Formula	Space group	Theory	Curie Weiss temperature [K]	measured
TiLi<sub>2</sub>KCl<sub>6</sub>	#2	r2SCAN+U+rVV10	0.35	-
perovskite MnVO3	Pnma	r2SCAN+U	-78	Curie-Weiss temperature -154 K (for Mn, fitted between 120 and 200 K, from the magnetic susceptibility, on a polycrystal)
MnLiPO<sub>4</sub>	#63	r2SCAN+U	-70	MnLiPO4 (orthorhombic, Pnma): Curie-Weiss temperature -80 K
GaCrF3	P-1	r2SCAN+U+rVV10	-1110	-
CaCo4(TeO3)4Cl2	C2/c	r2SCAN+U+rVV10	-16	-
MnBa<sub>2</sub>O<sub>4</sub>	#33	r2SCAN+U	-6.2	-
Sc4RuAg	P4/mmm	r²SCAN	193	-
MoAgF<sub>6</sub>	#2	r2SCAN+U	-0.26	-
CoLi<sub>6</sub>Br<sub>8</sub>	#225	r2SCAN+U	-12	-
MnCs<sub>3</sub>I<sub>5</sub>	#140	r2SCAN+U+rVV10	-0.25	-
MnAc<sub>6</sub>Si<sub>2</sub>S<sub>14</sub>	#143	r2SCAN+rVV10	-3.0	-
Fe<sub>3</sub>Sr<sub>3</sub>N<sub>5</sub>	#2	r²SCAN	-2700	-
C<sub>12</sub>H<sub>10</sub>Br<sub>2</sub>FeN<sub>2</sub>O<sub>6</sub>	#14	r2SCAN+rVV10	4.7	-
PtPd<sub>2</sub>Y<sub>8</sub>	#12	r²SCAN	54	-